First-principles data

Pd2SrBaP2 [P-3m1, #164] by WC (remark: doubtful: it includes the strain energy of another functional's geometry) => formation enthalpy -1.05 eV atom⁻¹
Ba3As2P [P-62m] by DFT (r2SCAN) => average electron effective mass 0.28 m₀
GaK4Br5 [I4, #79], (001) in-plane biaxial strain of +2% by DFT (r2SCAN) => frequency of the lowest Γ-point optical mode (negative values denote imaginary frequencies) 29.92 cm^-1, ⟨ε∞⟩ 2.803, long-wavelength refractive index n∞ averaged over polarisation directions 1.674, extraordinary minus ordinary refractive index 0.020
BiBa3Sb2O9 [P-3m1, #164] by DFT (r2SCAN) => ωp 2.10 eV, vF,rms 3.51 ×10⁵ m/s, resistivity–mean free path product (ρλ) 44.6 ×10⁻¹⁶ Ω m², minimum plasma frequency 1.44 eV, maximum Drude plasma frequency 2.37 eV, best-axis ρλ 37.5 ×10⁻¹⁶ Ω m²
double perovskite NbLa2LiO6 by DFT (r2SCAN) => cell parameter a 5.621 Å, cell length b 5.777 Å, c-axis length 9.711 Å, theoretical density 6.095 g/cc, mean nearest-neighbour distance 2.084 Å, lattice parameter β (conventional cell) 125.1 deg; vs experiment: a = 5.616, b = 5.767 Å (293 K, neutron powder diffraction, on the paper's own axes)
GaCu5La2 [Cmcm, #63] by DFT (r2SCAN) => average Bader volume per La atom 21.9 Å³, average Bader volume per Cu atom 16.5 Å³, average Bader volume per Ga atom 23.1 Å³
OsHo3O7 [C2221, #20] by hybrid DFT (HSE06) (remark: 4f levels left out) => calculated minimum vertical gap between the valence and conduction bands 2.38 eV
RuUK2O6 [Fm-3m, #225] by DFT (r2SCAN) => N(EF) including spin-orbit coupling 0.27 per eV per atom
CuAu5Al [Cmcm] by DFT (r2SCAN) => interband ε2 at 3 eV 9.2, interband ε2 at 5 eV 4.8
HgCu2GeTeSe3 [Cm, #8], conduction-band electrons by r2SCAN + SOC (remark: The undoped crystal's own electrons and holes change the coefficient by 10 μV/K or more up to 10¹⁹ per cm³ at 300 K, up to 10¹⁹ at 600 K and up to 10²⁰ at 900 K, and the second set's often at heavier doping and lower temperature too. Those values hang on the overlap, and on giving electrons and holes the same relaxation time. r2SCAN can close a real gap. HSE06 gives these bands a gap of 0.38 eV) => maximum power factor per unit relaxation time (PF/τ) for Seebeck magnitudes ≥ 100 μV/K at 900 K 18 ×10¹⁰ W/(m K² s)
berthierite (FeSb2S4) by DFT (PBE) => formation enthalpy -0.22 eV atom⁻¹; vs experiment: formation enthalpy -256.2 kJ/mol (298.15 K, critical compilation of equilibrium and calorimetric data)
HfCo6Ge6 [P6/mmm] by DFT (r2SCAN) => mean atomic volume 12.8 A^3/atom